Calculated properties

When Ni3In (P63/mmc) (-1.6% uniaxial strain along [1-100]) is calculated with DFT-PBEsol (remark: without LO-TO splitting), the highest optical phonon frequency at Γ is 271 cm^-1.
We ran DFT-PBEsol on Mn₂CoZn (P4mm) ((100) plane strained biaxially by +1.5%, remaining dimensions unchanged) (remark: without LO-TO splitting) and found that its highest optical phonon frequency at Γ is 274 cm^-1.
We ran DFT-PBEsol on TiPt₆Si₄ (P-6m2) (remark: without LO-TO splitting) and found that its highest optical phonon frequency at Γ is 472 cm^-1.
We ran r2SCANh on baddeleyite-type tantalum oxide nitride (remark: without LO-TO splitting) and found that its highest optical phonon frequency at Γ is 860 cm^-1. Measurements on it find a highest zone-centre phonon of 835 cm⁻¹ (powder, Raman at ambient conditions).
We ran PET-OMat-S (machine-learned potential) on Ta₃Nb₄Rh₆ (R-3m) (remark: without LO-TO splitting) and found that its highest optical phonon frequency at Γ is 312 cm^-1.
When BaYFeNiO₅ (P4mm) is calculated with PET-OMat-S (machine-learned potential) (remark: without LO-TO splitting), the highest optical phonon frequency at Γ is 628 cm^-1.
We ran DFT-PBEsol on CdPb5Se6 (C2/m) (remark: without LO-TO splitting) and found that its highest optical phonon frequency at Γ is 149 cm^-1.
When TlSrF₅ (C2/c) is calculated with DFT-r2SCAN (remark: without LO-TO splitting), the highest optical phonon frequency at Γ is 449 cm^-1.
We ran DFT-r2SCAN on Sr₄HfO₆ (R-3c) (remark: without LO-TO splitting) and found that its highest optical phonon frequency at Γ is 627 cm^-1.
When calcium metastannate (R-3c) is calculated with DFT-r2SCAN (remark: has imaginary modes; without LO-TO splitting), the highest optical phonon frequency at Γ is 757 cm^-1.
When MnNi₄ (I4/m) is calculated with DFT (LDA) (remark: doubtful; without LO-TO splitting), the highest optical phonon frequency at Γ is 297 cm^-1.
We ran PET-OMAD-S (machine-learned potential) on MgTi2Mo (P4/mmm) (remark: without LO-TO splitting) and found that its highest optical phonon frequency at Γ is 295 cm^-1.
We ran DFT-r2SCAN on Rb₃V₅O₁₄ (P31m) (remark: without LO-TO splitting) and found that its highest optical phonon frequency at Γ is 1015 cm^-1.
We ran HSE06+D3(BJ) on AgBrCl (P2₁/m) (ε = +2% along [010], all other strain components zero) (remark: without LO-TO splitting) and found that its highest optical phonon frequency at Γ is 236 cm^-1.
When Cu2CdSnSSe3 (Cm) (+3% uniaxial strain along [010], other dimensions held) is calculated with DFT-PBEsol (remark: without LO-TO splitting), the highest optical phonon frequency at Γ is 295 cm^-1.
When VPbO2 (R-3m) is calculated with DFT-r2SCAN (remark: without LO-TO splitting), the highest optical phonon frequency at Γ is 516 cm^-1.
When CuF3 (P6322) (-1% biaxial strain in the (10-10) plane) is calculated with PET-MAD-S 1.6 (machine-learned potential) (remark: without LO-TO splitting), the highest optical phonon frequency at Γ is 545 cm^-1.
We ran PET-OMAD-S (machine-learned potential) on TiAu₂In (Fm-3m) (remark: without LO-TO splitting) and found that its highest optical phonon frequency at Γ is 150 cm^-1.
When Ba₂AuScO₄ (P4/mmm) is calculated with DFT-r2SCAN (remark: without LO-TO splitting), the highest optical phonon frequency at Γ is 679 cm^-1.
We ran r2SCAN+rVV10 on RbUBr6 (R-3) (remark: without LO-TO splitting) and found that its highest optical phonon frequency at Γ is 209 cm^-1.
When Ga2V3O8 (C2/c) is calculated with r2SCAN+U (remark: without LO-TO splitting), the highest optical phonon frequency at Γ is 753 cm^-1.
We ran DFT-PBEsol on Sr₂CdSb₂ (Cmc2₁) (ε = +1% along [001], all other strain components zero) (remark: without LO-TO splitting) and found that its highest optical phonon frequency at Γ is 151 cm^-1.
We ran r2SCAN+U on MgW₄O₁₂ (P1) (remark: without LO-TO splitting) and found that its highest optical phonon frequency at Γ is 969 cm^-1.
We ran DFT-HSE06 on Ba2TlVO6 (R-3) (remark: doubtful; without LO-TO splitting) and found that its highest optical phonon frequency at Γ is 774 cm^-1.